{"compound": "CaPdTe", "space_group": "P-6m2", "method": "HSE", "remark": "doubtful: it includes the strain energy of another functional's geometry", "formation energy per atom [eV/atom]": -1.3}
{"compound": "monoclinic ordered Mg₀.₆Cd₀.₄O", "space_group": "P2/m", "method": "r²SCAN", "formation energy per atom [eV/atom]": -2.2}
{"compound": "Zr2CdAl", "space_group": "P4/mmm", "method": "SevenNet-l3i5 (machine-learned potential)", "formation energy per atom [eV/atom]": -0.4}
{"compound": "Nb3GaC", "space_group": "Cmcm", "method": "r²SCAN", "formation energy per atom [eV/atom]": -0.6}
{"compound": "orthorhombic LiClO₄", "space_group": "Pnma", "method": "BEEF-vdW", "formation energy per atom [eV/atom]": -0.5, "experiment": "formation enthalpy = -368.6 kJ/mol"}
{"compound": "NbWRuCu5", "space_group": "Pmm2", "method": "r²SCAN", "formation energy per atom [eV/atom]": 0.3}
{"compound": "HfTiO4", "space_group": "Cmmm", "method": "r²SCAN", "formation energy per atom [eV/atom]": -3.6, "experiment": "HfTiO4 (orthorhombic alpha-PbO2 type, disordered, Pbcn): formation enthalpy = -2034 kJ/mol (powder, 298 K, oxide-melt solution calorimetry with tabulated oxide enthalpies)"}
{"compound": "monoclinic Al₃Cm₃Si₃O₁₂N₂", "space_group": "C2", "method": "r²SCAN", "formation energy per atom [eV/atom]": -3.1}
{"compound": "orthorhombic ScSeBr", "space_group": "Pmmn", "method": "r²SCAN+rVV10", "formation energy per atom [eV/atom]": -2.0}
{"compound": "rhombohedral MnRuIrGa", "space_group": "R3m", "method": "GGA-PBEsol", "formation energy per atom [eV/atom]": -0.3}
{"compound": "triclinic BaTmCo₄O₇", "space_group": "P1", "method": "r²SCAN+U", "formation energy per atom [eV/atom]": -2.1}
{"compound": "monoclinic Y₄CSe", "space_group": "P2/m", "method": "r²SCAN", "formation energy per atom [eV/atom]": -0.9}
{"compound": "monoclinic Ba₇Pd₄Au", "space_group": "Cm", "method": "r²SCAN", "formation energy per atom [eV/atom]": -0.5}
{"compound": "orthorhombic Ag₂BiMnS₄", "space_group": "Pmn2₁", "method": "r²SCAN", "formation energy per atom [eV/atom]": -0.4}
{"compound": "orthorhombic MgCoGa₄", "space_group": "Pmma", "method": "r²SCAN", "formation energy per atom [eV/atom]": -0.2}
{"compound": "trigonal Mn₃Ni₂Cu", "space_group": "P3m1", "method": "PET-OMat-S (machine-learned potential)", "formation energy per atom [eV/atom]": 0.0}